* monoclinic CdCu₂GeTe₂Se₂ (C2), holes: HSE06 + spin-orbit coupling (S²σ/τ)_max at T = 300 K subject to abs(S) ≥ 100 μV/K 4.5 ×10¹⁰ W/(m K² s), (S²σ/τ)_max at T = 600 K subject to abs(S) ≥ 100 μV/K 20 ×10¹⁰ W/(m K² s)
* monoclinic WCuPb₂O₆ (C2/m): MS2 net magnetic moment μ 0.1 μB per atom
* tetragonal CoK₂CsO₂ (I4/mmm): r²SCAN shifted to the HSE06 gap refractive index for 589 nm light polarised normal to the c axis 2.12, refractive index along the c axis at 589 nm 1.87
* FeBr3 (P1): r²SCAN+U+rVV10 dNN(Fe–Br) 2.28 angstrom
* monoclinic Sr₆S₅Te (C2/m): PET-OMAD-S (machine-learned potential) lowest zone-centre optic mode frequency (negative when imaginary) 78.50 1/cm
* cubic Mn₄P₆ON₁₂ (I4̄3m): DFT (r2SCAN) shear modulus 74.0 GPa, Young's modulus E 192 GPa, lateral contraction ratio ν 0.30, ρ_calc 3.63 g/cm³, bulk modulus (K) 158 GPa, universal elastic anisotropy index 0.30
* orthorhombic Cr₃B₄ (Immm), at a pressure of 8 GPa: DFT (PBEsol) V/N 8 Å³ per atom [experimental value: Cr3B4 (Immm) at ambient pressure: volume = 8.20 Å³/atom (diffraction)]
* CaLaIrCu (Amm2): PET-MAD-S 1.6 (machine-learned potential) lowest zone-centre optic mode frequency (negative when imaginary) 85.99 1/cm
* Li2GeO3 (Cmc21): DFT (r2SCAN) average electron effective mass 0.54 m_e
* MnRhIr3 (Cm): DFT (r2SCAN) bulk resistivity times mean free path along the axis where the product is largest 23.8 ×10⁻¹⁶ Ω m²
* monoclinic IrNbSi (P2₁/m): DFT (r2SCAN) N(EF) 0.40 per eV per atom
* NdZn (110) (Pm3̄m)/CuAlTe₂ (110) (I4̄2d) interface: r²SCAN+rVV10 closest atomic contact across the interface 2.41 angstrom, interface dipole -0.80 eV
* Sr2NiH5 (I4mm): DFT (r2SCAN) mean Sr Bader volume 19.2 Å^3, mean Ni Bader volume 16.5 Å^3, mean H Bader volume 9.6 Å^3
* monoclinic In₄IBrCl₂ (P2/m): r²SCAN+rVV10 mean In Bader volume 28.6 Å^3, mean I Bader volume 40.3 Å^3, mean Br Bader volume 33.4 Å^3, mean Cl Bader volume 30.3 Å^3
* ThIr₅ (0001) (P6/mmm)/GeSe (100) (Pnma) interface: r²SCAN+rVV10 closest atomic contact across the interface 2.36 angstrom, interface dipole 1.24 eV
* orthorhombic FeBaF₄ (Cmc2₁), neutral vacant F site (Va(F)), under F-rich growth conditions, 4a site at x = 0, y = 0.32, z = 0.76: r²SCAN+U Δμ_tot 1 μB
* monoclinic Al₂Sr₃Si₄ (C2/m): DFT (r2SCAN) wavelength of the reflectance dip 580 nm, minimum reflectance of the dip 27 %
* orthorhombic Zn₂IrSr (Cmcm): DFT (r2SCAN) (remark: metallic, and in good metals electrons carry most of the heat) Pugh's ratio B/G 2.43, longitudinal speed of sound 3.23 km s⁻¹, vt 1.67 km s⁻¹, average sound velocity 1.87 km s⁻¹, Debye temp. 200 K, minimum lattice thermal conductivity 0.47 W m⁻¹ K⁻¹
* monoclinic Tc₄U₂La₃ (C2/m): DFT (r2SCAN) N(EF) 0.94 per eV per atom
* orthorhombic Ga₂InN₃ (Cmc2₁): DFT (r2SCAN) (remark: signs depend on the cell's orientation) SHG coefficient d32 2.63 pm/V, SHG coefficient d33 -0.64 pm/V, SHG coefficient d31 -0.50 pm/V
* orthorhombic TiZrN (Pmmn): DFT (r2SCAN) (remark: without LO-TO splitting) highest phonon wavenumber at q = 0 (without LO–TO splitting) 626 1/cm
* Hg3ZnS4 (P-43m), Hg on Zn's site, in the growth that favours it most: r²SCAN+rVV10 with HSE06 band edges formation energy at the VBM for charge state +2 0.18 eV, formation energy at the VBM for charge state 0 0.08 eV
* Cd4ZnSe5 (R3m), Cd vacancy, site 3a at 0 0 0.2, in the growth that favours it most: r²SCAN+rVV10 with HSE06 band edges formation energy at the VBM for charge state +2 1.61 eV, formation energy at the VBM for charge state -1 2.23 eV, formation energy at the VBM for charge state -2 3.17 eV
* Cd2TlPN4 (Pmn21): DFT (r2SCAN) (remark: without LO-TO splitting) highest phonon wavenumber at q = 0 (without LO–TO splitting) 877 1/cm